Q: What does DD-r²SCANH give for Ga<sub>2</sub>O<sub>6</sub>Sr<sub>3</sub> [I4/mmm, #139]?
A: The calculated minimum direct energy gap is 4.746 eV.

Q: What does vdW-DF3-opt2 give for scheelite-type AsBiO<sub>4</sub> (biaxially strained by -0.5% in the (110) plane)?
A: The calculated minimum direct energy gap is 3.168 eV.

Q: What does PBE0 give for B<sub>2</sub>NP [R3m, #160] (+4.5% (10-10) biaxial strain, out-of-plane dimension fixed)?
A: The calculated minimum direct energy gap is 2.304 eV.

Experimentally, La2S3 (γ, Th3P4-defect structure, I-43d) has an optical gap of 2.8 eV.
Q: What does LDA give for La<sub>2</sub>S<sub>3</sub> [C2/m, #12]?
A: The calculated minimum direct energy gap is 1.972 eV.

Q: What does HSE06+D3(BJ) give for BrClH<sub>4</sub>Hg<sub>2</sub>P<sub>2</sub> [Pmm2, #25]?
A: The calculated minimum direct energy gap is 3.666 eV.

Q: What does HSE06 give for Ba<sub>2</sub>FInO<sub>3</sub> [P4/nmm, #129]?
A: The calculated minimum direct energy gap is 4.465 eV.

Q: What does revM06 give for ordered HgS<sub>0.5</sub>Te<sub>0.5</sub> [R3m, #160]?
A: The calculated minimum direct energy gap is 0.695 eV.

Q: What does GW (G₀W₀@HSE06) give for Mg<sub>3</sub>N<sub>4</sub>SnSr [Cm, #8] (biaxially strained by +1.5% in the (001) plane)?
A: The calculated minimum direct energy gap is 2.483 eV.

In the lab, BN (hexagonal (h-BN), P63/mmc) shows a smallest direct gap of 6.45 eV (film, doped, 300 K, photocurrent excitation spectroscopy).
Q: What does PBE0 give for c-BN (biaxially strained by -1% in the (111) plane)?
A: The calculated minimum direct energy gap is 11.12 eV.

Experiment gives unstrained GeMgO3 (Pbca) an optical gap of 5.68 eV (polycrystal, 295 K, diffuse reflectance).
Task: estimate the SCAN0 result for GeMgO<sub>3</sub> [P2<sub>1</sub>/m, #11] (-3% [010] uniaxial strain).
Answer: calculated minimum direct energy gap 6.565 eV

Q: What does r²SCANh give for Sr3S2Te [P-3m1]?
A: The calculated minimum direct energy gap is 2.991 eV.

In experiments on unstrained BaO3Sb (breathing-distorted cubic perovskite, Fm-3m), the smallest direct gap is 2.54 eV (powder, 300 K, diffuse reflectance spectroscopy).
Q: What does PBEsol+D3 give for BaO<sub>3</sub>Sb [C2/m, #12] ([001] axis strained by +2.25%, remaining dimensions unchanged)?
A: The calculated minimum direct energy gap is 1.728 eV.

As measured, unstrained Cu2MgS4Si (Pmn21) has a band gap of 3.2 eV (powder, UV/Vis/NIR diffuse reflectance).
Q: What does r²SCAN+D3(BJ) give for Cu<sub>2</sub>MgS<sub>4</sub>Si [I-42m, #121] (biaxially strained by +1.5% in the (001) plane)?
A: The calculated minimum direct energy gap is 2.141 eV.

Q: What does GLLB-SC give for ordered Cd<sub>0.5</sub>Mg<sub>0.5</sub>S<sub>0.5</sub>Se<sub>0.5</sub> [Cm, #8]?
A: The calculated minimum direct energy gap is 3.194 eV.

Q: What does GW (G₀W₀@r²SCAN) give for ordered Zn<sub>0.5</sub>Cd<sub>0.5</sub>Se<sub>0.5</sub>Te<sub>0.5</sub> [P3m1, #156]?
A: The calculated minimum direct energy gap is 1.837 eV.

Task: estimate the SCAN result for GeSSe [P6<sub>3</sub>mc, #186] (remark: doubtful: the gap is so narrow that the bands may be crossed or inverted).
Answer: calculated minimum direct energy gap 0.618 eV

Q: What does GW (G₀W₀@HSE06) give for BaBr<sub>6</sub>Ge<sub>2</sub> [C2/m, #12]?
A: The calculated minimum direct energy gap is 4.120 eV.

Q: What does HSE06 give for Ag2MgZrSeS3 [Pm]?
A: The calculated minimum direct energy gap is 1.822 eV.

Q: What does r²SCAN-L give for LiAlC2O6 [R-3]?
A: The calculated minimum direct energy gap is 5.487 eV.

Task: estimate the HSE12 result for MgSe<sub>2</sub>Sn [R-3m, #166].
Answer: calculated minimum direct energy gap 1.098 eV

Task: estimate the HSE06 result for CoPS [Pmn2<sub>1</sub>, #31] (-2% [100] uniaxial strain).
Answer: calculated minimum direct energy gap 1.695 eV, strain energy per atom 4.272 meV/atom and applied uniaxial stress (σ > 0 for tension) -5.116 GPa

Task: estimate the DD-RSH-CAM result for Cd<sub>2</sub>MgO<sub>6</sub>W [R3, #146] (at 5 gigapascals).
Answer: calculated minimum direct energy gap 5.182 eV

Q: What does r²SCAN+D4 give for C<sub>2</sub>N<sub>2</sub>S<sub>3</sub> [Pnma, #62]?
A: The calculated minimum direct energy gap is 2.861 eV.

Task: estimate the r2SCAN result for HfTi2GeO8 [Imm2] (on the lattice of HfSn2GeO8).
Answer: calculated minimum direct energy gap 1.729 eV

Task: estimate the HISS result for ordered YAgSe<sub>1.5</sub>S<sub>0.5</sub> [Cm, #8].
Answer: calculated minimum direct energy gap 3.151 eV

In experiments on unstrained NbO4Y (C2/c), the optical gap is 4.3 eV (luminescence excitation spectrum).
Task: estimate the HISS result for NbO<sub>4</sub>Y [P2/c, #13] (-2.4% [100] uniaxial strain).
Answer: calculated minimum direct energy gap 6.261 eV, strain energy per atom 5.855 meV/atom and applied uniaxial stress (σ > 0 for tension) -6.403 GPa

Task: estimate the PBEsol+D3(BJ) result for AsCdSbSi [I2<sub>1</sub>2<sub>1</sub>2<sub>1</sub>, #24] (remark: doubtful: the gap is so narrow that the bands may be crossed or inverted).
Answer: calculated minimum direct energy gap 0.061 eV

Q: What does HSE06 give for ordered Ba<sub>0.8</sub>Ca<sub>0.2</sub>Se [I4/mmm, #139] (in the unit cell of Ba<sub>4</sub>CaTe<sub>5</sub>)?
A: The calculated minimum direct energy gap is 2.956 eV.

Q: What does HSE06 give for Cl<sub>4</sub>Fr<sub>2</sub>Sn [I4/mmm, #139]?
A: The calculated minimum direct energy gap is 2.252 eV.

Q: What does LMBJ give for Ba<sub>4</sub>BiO<sub>10</sub>Sb<sub>3</sub> [P1, #1]?
A: The calculated minimum direct energy gap is 2.673 eV.

Q: What does HSE06 give for AgNaS [P4/nmm, #129]?
A: The calculated minimum direct energy gap is 1.284 eV.

Task: estimate the PBEsol result for ordered Rb<sub>0.5</sub>K<sub>0.5</sub>PF<sub>4</sub> [C2, #5].
Answer: calculated minimum direct energy gap 4.651 eV